According to a Pourbaix diagram (r2SCAN+rVV10, with tabulated energies of ions and oxides), La$_4$O$_4$Se$_3$ in P$\bar{1}$ has a worst-case fractional loss of atoms except O and H by dissolution or volatilisation at pH 7 for potentials from −0.7 to 0.7 V of 100 %, a volume of O-bearing solid corrosion products normalised to the parent volume where the parent is least stable in the −0.7 to 0.7 V window at pH 7 of 0.0 and a maximum Pourbaix decomposition energy at pH 7 from −0.7 to 0.7 V of 0.54 eV per atom.